HfS2 [R-3m], two-dimensional crystal, 1 layer thick; HSE06+BSE; lowest direct exciton binding energy: 0.673 eV; lowest dipole-allowed exciton energy: 2.201 eV
SbOF [R-3m]; HSE06+BSE; lowest direct exciton binding energy: 0.651 eV; lowest dipole-allowed exciton energy: 4.213 eV; 589 nm refractive index with excitonic contributions included: 2.289
palmierite-type Sr3V2O8, -3.6% equibiaxial strain in (0001), other strain components zero; HSE06+BSE; lowest direct exciton binding energy: 1.750 eV; lowest dipole-allowed exciton energy: 3.831 eV; 589 nm refractive index with excitonic contributions included: 2.059
MgInH5 [Immm]; HSE06+BSE; lowest direct exciton binding energy: 0.577 eV; reflectivity at 589 nm: 17.14 %; index of refraction at 589 nm: 2.413
MgSc2O4 [Cmcm]; HSE06+BSE; lowest direct exciton binding energy: 0.597 eV; 589 nm refractive index with excitonic contributions included: 2.037
tetragonal HfO2, [001] axis strained uniaxially by +4.5%; HSE06+BSE; lowest direct exciton binding energy: 0.419 eV; 589 nm refractive index with excitonic contributions included: 2.233 [observed: unstrained HfO2 (phase not stated): refractive index = 1.95 (infrared)]
RbO [Cmce]; HSE06+BSE; lowest direct exciton binding energy: 2.281 eV
Ag5F3Br2 [C2/m], (100) surface, 5.1 Å film; HSE06+BSE; lowest direct exciton binding energy: 1.244 eV; lowest dipole-allowed exciton energy: 1.454 eV
HfZrSi2O8 [I-4m2]; HSE06+BSE; lowest direct exciton binding energy: 0.975 eV; lowest dipole-allowed exciton energy: 5.934 eV; 589 nm refractive index with excitonic contributions included: 2.048
Ca3SeO6 [R-3]; HSE06+BSE; lowest direct exciton binding energy: 1.651 eV; 589 nm refractive index with excitonic contributions included: 1.932
Y2VSbO8 [I-4m2]; HSE06+BSE; lowest direct exciton binding energy: 1.966 eV; lowest dipole-allowed exciton energy: 3.461 eV; 589 nm refractive index with excitonic contributions included: 1.988
RbZn2Cl5 [C2]; HSE06+BSE; lowest direct exciton binding energy: 1.112 eV; lowest dipole-allowed exciton energy: 4.555 eV; 589 nm refractive index with excitonic contributions included: 1.795
P [R-3m], [0001] axis strained uniaxially by -1.2%; HSE06+BSE; lowest direct exciton binding energy: 0.736 eV; lowest dipole-allowed exciton energy: 3.555 eV; 589 nm refractive index with excitonic contributions included: 2.370 [observed: P (Cmce): exciton binding = 0.0097 eV (at 12 K, by infrared magneto-reflection, on a single crystal); unstrained P (white, I-43m): refractive index = 2.144 (at 589 nm, 298 K)]
BaSrInVO6 [F-43m]; HSE06+BSE; lowest direct exciton binding energy: 0.959 eV; lowest dipole-allowed exciton energy: 2.826 eV
scheelite-type BaMoO4; HSE06+BSE; lowest direct exciton binding energy: 2.029 eV; lowest dipole-allowed exciton energy: 3.882 eV; 589 nm refractive index with excitonic contributions included: 1.949
Ca2MgO3 [P-3m1]; G0W0+BSE; lowest direct exciton binding energy: 0.898 eV; 589 nm refractive index with excitonic contributions included: 1.852
LuAsO4 [I4_1/amd], under an applied pressure of 6 GPa; HSE06+BSE (remark: doubtful); lowest direct exciton binding energy: 0.689 eV; 589 nm refractive index with excitonic contributions included: 1.925
Xe [Fm-3m]; HSE06+BSE; lowest direct exciton binding energy: 1.562 eV; lowest dipole-allowed exciton energy: 5.821 eV; energy at which optical absorption first reaches 10 per micrometre: 5.596 eV; reflectivity at 589 nm: 5.346 %; index of refraction at 589 nm: 1.601 [observed: Xe (solid, Fm-3m): exciton binding energy = 1 eV (single crystal, n=1 Frenkel exciton), refractive index = 1.49 (40 K)]
BaSO4 [Cmcm]; HSE06+BSE; lowest direct exciton binding energy: 1.337 eV; 589 nm refractive index with excitonic contributions included: 1.680 [observed: BaSO4 (barite, Pnma): refractive index = 1.637 (at 589 nm, mean index)]
AgBC4PN3 [R3m]; HSE06+BSE; lowest direct exciton binding energy: 2.868 eV; lowest dipole-allowed exciton energy: 3.509 eV
H2HgNCl [Pmma], -1% uniaxial strain along [010]; G0W0+BSE; lowest direct exciton binding energy: 0.571 eV; 589 nm refractive index with excitonic contributions included: 1.929
Ca3V2O8 [C2], lattice fixed to that of Sr3V2O8; HSE06+BSE; lowest direct exciton binding energy: 1.867 eV; lowest dipole-allowed exciton energy: 3.724 eV; 589 nm refractive index with excitonic contributions included: 2.012 [observed: unstrained Ca3V2O8 (R3c): refractive index = 1.89 (single crystal, about 2% Nd)]
Tl2SnF2Cl4 [C2/m]; HSE06+BSE; lowest direct exciton binding energy: 0.945 eV; 589 nm refractive index with excitonic contributions included: 2.132
Sr2WMoO8 [I-4]; HSE06+BSE; lowest direct exciton binding energy: 2.013 eV; lowest dipole-allowed exciton energy: 4.632 eV; 589 nm refractive index with excitonic contributions included: 1.947
C6H5NO2 [P-1], under an applied pressure of 2 GPa; HSE06+BSE; lowest direct exciton binding energy: 2.411 eV; lowest dipole-allowed exciton energy: 3.273 eV
CaTlSCl [R3m], two-dimensional crystal, 2-layer-thick film; HSE06+BSE; lowest direct exciton binding energy: 0.474 eV
AsSBr [P21/m], sheet, 1 layer; HSE06+BSE; lowest direct exciton binding energy: 0.796 eV; lowest dipole-allowed exciton energy: 1.834 eV
Kr [P6_3/mmc], [1-100] axis strained uniaxially by +1%; HSE06+BSE; lowest direct exciton binding energy: 2.024 eV; lowest dipole-allowed exciton energy: 6.617 eV; 589 nm refractive index with excitonic contributions included: 1.449 [observed: unstrained Kr (solid, Fm-3m): exciton binding energy = 1.5 eV (Frenkel exciton, gap minus lowest exciton energy), refractive index = 1.367 (at 589 nm, 67 K)]
Zr2HfGeO8 [I-4]; HSE06+BSE; lowest direct exciton binding energy: 0.674 eV; lowest dipole-allowed exciton energy: 5.364 eV; 589 nm refractive index with excitonic contributions included: 2.233
KAuSe2O8 [P-1], on the lattice of RbAuSe2O8; HSE06+BSE; lowest direct exciton binding energy: 2.477 eV; lowest dipole-allowed exciton energy: 2.744 eV
HfSiO4 [I4_1/amd], ε = +1% along [001], all other strain components zero; HSE06+BSE; lowest direct exciton binding energy: 1.005 eV; lowest dipole-allowed exciton energy: 6.572 eV; 589 nm refractive index with excitonic contributions included: 2.022
MgNb2O6 [Amm2], lattice fixed to that of MgV2O6; HSE06+BSE; lowest direct exciton binding energy: 1.850 eV; lowest dipole-allowed exciton energy: 3.154 eV; 589 nm refractive index with excitonic contributions included: 1.911